{"compound": "PbIn2NpBr8", "space_group": "P2/m, monoclinic", "method": "r2SCAN+rVV10", "magnetic moment [μB per atom]": 0.00}
{"compound": "KNbO3", "space_group": "P4mm", "system": "-1% biaxial strain in the (110) plane", "method": "PBEsol", "mean atomic volume [A^3/atom]": 12.6, "lab value": "unstrained KNbO3 (P4mm): volume = 12.98 Å³/atom (diffraction)"}
{"compound": "V2Sn3S7Se3", "space_group": "P3m1", "method": "HSE06+D3(BJ)", "calculated bandgap energy [eV]": 0.00}
{"compound": "Y3AlN4", "space_group": "Cmcm, orthorhombic", "method": "r2SCAN", "ρ [g/cm3]": 5.26, "formation energy with respect to competing phases [meV/atom]": 209, "cohesive energy [eV atom⁻¹]": 6.06}
{"compound": "Sc3HfRh2", "space_group": "Pmc2_1, orthorhombic", "method": "r2SCAN", "R at λ = 450 nm [%]": 47, "R at λ = 550 nm [%]": 48, "R at λ = 633 nm [%]": 50, "R at λ = 650 nm [%]": 51}
{"compound": "SmAsS", "space_group": "Pnma, orthorhombic", "method": "r2SCAN", "Re(ε) at 633 nm": 8.3, "imaginary part of the dielectric function at 633 nm": 18}
{"compound": "SnI4", "space_group": "P-43m, cubic", "method": "DD-r2SCANH", "calculated lowest direct band-gap energy E_dir [eV]": 3.478, "lab value": "SnI4 (Pa-3): optical gap = 2.6 eV (film, UV-vis absorption)"}
{"compound": "TaNb3Ni2", "space_group": "Amm2", "system": "-2.4% biaxial strain in the (100) plane", "method": "PET-MAD-S 1.6 (machine-learned potential)", "frequency of the lowest Γ-point optical mode (negative values denote imaginary frequencies) [cm^-1]": 108.0}
{"compound": "BiCoPaO5", "space_group": "C2/c, monoclinic", "method": "r2SCAN+U", "mean local plus induced spin moment per Co atom [Bohr magnetons]": 3}
{"compound": "carbon nitride imide (C2HN3)", "system": "for T = 300 K", "method": "r2SCAN", "v_median of heat-carrying phonons [km s⁻¹]": 8.4}
{"compound": "NaTa3O8", "space_group": "Ibam, orthorhombic", "method": "r2SCAN", "most intense Raman peak [cm^-1]": 73, "percentage share of the strongest Raman line in the spectrum's area": 32, "scattering efficiency of the strongest Raman line [×10⁻⁹ per cm per sr]": 480, "spectrally integrated Raman efficiency (all bands) [×10⁻⁹ per cm per sr]": 1500, "average electronic contribution to the dielectric constant": 5.18}
{"compound": "Mg3N2", "space_group": "R-3c, rhombohedral", "method": "r2SCAN", "electron density-of-states effective mass [mₑ]": 0.21, "conduction band effective density of states Nc at room temperature [per cm³]": 2.4e+18, "energy separation between the two lowest conduction bands [eV]": 3.09, "effective mass of holes [mₑ]": 0.92, "density of states effective mass of holes [mₑ]": 1.9, "effective density of states for holes at room temperature [per cm³]": 6.8e+19}
{"compound": "melilite-type Pr2Be2GeO7", "system": "for T = 300 K", "method": "r2SCAN", "cubic anharmonic force as a percentage of the harmonic force at classical thermal displacements": 15, "percentage of the inverse lifetime of heat-carrying phonons due to four-phonon collisions": 4, "off-diagonal contribution to lattice thermal conductivity in percent": 5}
{"compound": "Ag2SnSe2S", "space_group": "Cmc21", "method": "HSE06", "calculated bandgap energy [eV]": 0.82}
{"compound": "filled β-cristobalite-type CsTaN2", "method": "r2SCAN shifted to the HSE06 gap", "direct absorption onset at α = 10 μm⁻¹ [eV]": 3.38, "α_dir(589 nm) [per μm]": 0.00, "photovoltaic efficiency limit of a 0.5 μm film from direct optical transitions [%]": 3.0}
{"compound": "GaAlSnTe", "space_group": "Cc, monoclinic", "method": "phonons at Γ and the response to a field (r2SCAN+rVV10)", "DC dielectric constant specified in the AMSET settings": 15.5, "effective polar optical phonon energy [meV]": 22}